Experimental results

| formula | unit cell volume [Å³], experimental |
|---|---|
| Fe2Re3 (beta-Mn type, P4332, 20 atoms per cell) | 265.8 |
| EuCo2Si2 (I4/mmm, 10 atoms per cell, 30 K, synchrotron powder diffraction) | 150.4 |
| PtBiSe (P213, 12 atoms per cell) | 264.6 |
| KLiP2O6 (P21/c, Z = 8, diffraction) | 1106 |